formula, space group, system, measured, method, remark, result
ZrNiCu, Cmcm, -, -, r²SCAN, -, plasma energy 4.59 eV; root mean square (RMS) electron velocity on the Fermi surface 4.78 ×10⁵ m/s; bulk resistivity × electron mean free path 12.0 ×10⁻¹⁶ Ω m²; smallest intraband plasma frequency 3.86 eV; largest principal plasma frequency 5.14 eV; product of resistivity and electron mean free path along the most favourable axis 10.2 ×10⁻¹⁶ Ω m²
Sc₂VInC, P4/mmm, -, -, r²SCAN, -, formation enthalpy -0.64 eV/atom
Dy₃GaS₆, Cmc2₁, -, "band gap 2.8 eV (powder, optical absorption edge)", HSE06, 4f levels left out, computed E_g^dir 3.07 eV
LiV(HAsO4)(AsO4), Pc, -, -, r²SCAN+U, -, formation enthalpy -1.73 eV/atom
MgAgAs-type hafnium nickel tin, -, -, "shear modulus 65.9 GPa (half-Heusler, isotropic polycrystal, printed as c44, RUS), Young's modulus 161.1 GPa (half-Heusler, polycrystal, RUS), Poisson's ratio 0.223 (half-Heusler, polycrystal, hot-pressed)", OFR2, -, isotropic shear modulus 85.2 GPa; Young's modulus (isotropic average) 212 GPa; isotropic Poisson's ratio 0.245; C11 263 GPa; C12 76.4 GPa; C13 76.4 GPa
Pb7Se5Te2, R-3m, -, -, r²SCAN, -, formation enthalpy -0.63 eV/atom
BiAsN, Cm, -, -, r²SCAN+rVV10 and r²SCAN, -, elastic constant C44 4.3 GPa; elastic constant C55 1.5 GPa; elastic constant C66 20.7 GPa; elastic constant C15 -0.5 GPa; elastic constant C25 0.2 GPa; elastic constant C35 0.3 GPa
SmIr2Si2, I4/mmm, -, -, r²SCAN, -, sum of the elastic compliance constants s11 and s12 at 0 K 2.50 1/TPa; elastic compliance S13 at 0 K -0.88 1/TPa; elastic compliance S33 at 0 K 4.17 1/TPa
double perovskite La₂MgGeO₆, -, "point defect Ge_Mg, at the chemical potential limit most favorable to the defect", -, r²SCAN with HSE06 band edges, -, defect formation energy of the +2 charge state for E_F at the valence band edge -5.43 eV; defect formation energy of the +1 charge state for E_F at the valence band edge -0.70 eV; defect formation energy of the 0 charge state for E_F at the valence band edge 3.22 eV; defect formation energy of the -1 charge state for E_F at the valence band edge 8.88 eV; defect formation energy of the -2 charge state for E_F at the valence band edge 14.31 eV
Ag₉Zn₂, C2/m, -, -, r²SCAN, -, density of states N(E) averaged over approximately E_F ± 0.4 eV 0.259 states/eV per atom
P63/mmc Nb2AlC(0001) on I-42m Cu2ZnGeSe4(101), -, -, -, r²SCAN+rVV10, this method failed a lab check: work of separation, ideal work of separation (W_sep) 3.45 J/m^2
Mo₃ReSe₈, Imm2, "point defect P_Se (site 4 of 4), 1 of 16 replaced", -, HSE12s, -, density of states N(E) averaged over approximately E_F ± 0.4 eV 0.134 states/eV per atom